Computed values

- orthorhombic CuFe2S3: r²SCAN Cu 3d PDOS per atom integrated over occupied states 9.7, mean energy of the filled copper 3d states measured from the valence band edge -1.92 eV, Fe 3d PDOS per atom integrated over occupied states 6.3, mean energy of the filled iron 3d states measured from the valence band edge -3.41 eV, S 3p PDOS per atom integrated over occupied states 4.9, mean energy of the filled sulfur 3p states measured from the valence band edge -3.81 eV
- Ga1 La3 O6 (space group #36), holes: r2SCAN + spin-orbit coupling (remark: The holes are so heavy that they may hop rather than move in bands, which the calculation assumes) thermopower S with 1e+18 carriers/cm³ at 900 K 834 μV K⁻¹, thermopower S with 1e+19 carriers/cm³ at 900 K 635 μV K⁻¹, thermopower S with 1e+20 carriers/cm³ at 900 K 437 μV K⁻¹, thermopower S with 1e+21 carriers/cm³ at 900 K 241 μV K⁻¹
- Ga3 Mn1 Rh4 (space group #47): r²SCAN unscreened free-electron (Drude) plasma energy 3.84 eV, minimum principal-axis bare plasma energy ħω_p,min 3.58 eV, lowest plasmon energy ħω_pl 18.89 eV, total solar absorptance of an opaque surface 48 %, luminous transmittance T_lum for a 10 nm thin film 26 %, spectral extent of optical hyperbolicity 0.00 eV
- C12H16Cl2CuN4O8 (space group #2): r2SCAN+rVV10 VBM offset between the two spin channels 0.73 eV, width of the fully spin-polarized energy window above the CBM 1.01 eV
- silicon tantalum aluminum oxynitride glass (Ta/(Si+Ta+Al) = 0.26, Al/(Si+Ta+Al) = 0.09, N/(N+O) = 0.11): r²SCAN (remark: a learned potential made the glass) theoretical band gap (tail states included) 2.984 eV
- Co3 Ir3 Ni2 (space group #12), 193Ir Mössbauer spectroscopy: r²SCAN average Mössbauer isomer shift (IS) referenced to iridium metal 0.67 mm/s
- Ge1 O4 Sn1 (space group #113), 2 + 2 superlattice: rigid-ion Morse (force field) V/N 10.6 Å³/atom
- B3 Ba3 In1 O9 (space group #148), n-type conduction: HSE06 + spin-orbit coupling thermopower S with 1e+18 carriers/cm³ at 300 K -432 μV K⁻¹, thermopower S with 1e+19 carriers/cm³ at 300 K -239 μV K⁻¹, thermopower S with 1e+20 carriers/cm³ at 300 K -84 μV K⁻¹, thermopower S with 1e+21 carriers/cm³ at 300 K -14 μV K⁻¹
- CdAl4As4Se (space group R3m), holes: HSE06 + spin-orbit coupling thermopower S with 1e+18 carriers/cm³ at 900 K 658 μV K⁻¹, thermopower S with 1e+19 carriers/cm³ at 900 K 461 μV K⁻¹, thermopower S with 1e+20 carriers/cm³ at 900 K 274 μV K⁻¹, thermopower S with 1e+21 carriers/cm³ at 900 K 129 μV K⁻¹
- vergasovaite (Cu3MoO5(SO4)): r2SCAN+U formation energy per atom -1.36 eV atom⁻¹
- Cs2TeO4 (space group Pnma), (001) surface, ending in Cs over 2 O, from the bulk band edges: HSE06 surface EA 1.75 eV
- rutile GeO2 (space group P42/mnm), As on Ge's site next to interstitial H: HSE06 Eb for As_Ge⁺¹ + H_i⁺¹ → (As_Ge–H_i)⁺² (energy released on pairing) -0.37 eV, Eb for As_Ge⁻¹ + H_i⁺¹ → (As_Ge–H_i)⁰ (energy released on pairing) 0.86 eV
- Ca1 Mg1 O6 Pt2 (space group #146): GGA-PBEsol V/N 11.2 Å³/atom
- N2 Po1 Zr2 (space group #194): HSE06 formation energy per atom -1.44 eV atom⁻¹
- Zr2GeSi (space group P21/m): r²SCAN spectral reflectance R(λ) at 450 nm 44 %, spectral reflectance R(λ) at 550 nm 46 %, spectral reflectance R(λ) at 633 nm 52 %, spectral reflectance R(λ) at 650 nm 53 %
- Ag3 Au2 La3 (space group #189): r²SCAN principal component of the electric field gradient at the lanthanum site 3.72 ×10²¹ V/m², La quadrupolar coupling constant CQ (absolute value) 18.5 MHz, highest La NQR frequency 3.97 MHz, principal component of the electric field gradient at the silver site -10.4 ×10²¹ V/m², EFG asymmetry parameter η at the Ag site 0.93
- Ta2NbO7F (space group Cmmm), (100) surface, ending in 2 O over Ta2NbO3F, from the bulk band edges: HSE06 surface ionisation energy 8.35 eV
- chalcopyrite CdGeAs2 (space group #122): HSE06 theoretical bandgap 0.43 eV [lab value: band gap = 0.53 eV]
- Y2Pt3AuAl4 (space group P-4m2): r²SCAN average Bader volume per Y atom 15.8 Å^3, average Bader volume per Pt atom 33.1 Å^3, average Bader volume per Au atom 26.7 Å^3, average Bader volume per Al atom 7.1 Å^3
- As4 In2 Mg1 Sn1 (space group #121), holes: HSE06 + spin-orbit coupling thermopower S with 1e+18 carriers/cm³ at 300 K 463 μV K⁻¹, thermopower S with 1e+19 carriers/cm³ at 300 K 270 μV K⁻¹, thermopower S with 1e+20 carriers/cm³ at 300 K 111 μV K⁻¹, thermopower S with 1e+21 carriers/cm³ at 300 K 41 μV K⁻¹
- Ra3CoN3 (space group P63/m): r²SCAN density of states at the Fermi level 0.59 per eV per atom
- Ga1 Mo1 O6 Y1 (space group #14): r2SCAN+rVV10 ρ 4.44 g/cm^3, energy above the convex hull of competing phases 81 meV per atom, cohesive energy (E_coh) 6.02 eV atom⁻¹
- Ca1 Se6 Sr5 (space group #12), at 300 K: r2SCAN+rVV10 phonon frequency below which 50% of the heat is carried 63 1/cm, phonon frequency below which 90% of the heat is carried 112 1/cm
- BaSrTiF6 (space group Pc): r2SCAN+U net magnetization 0.00 μB per atom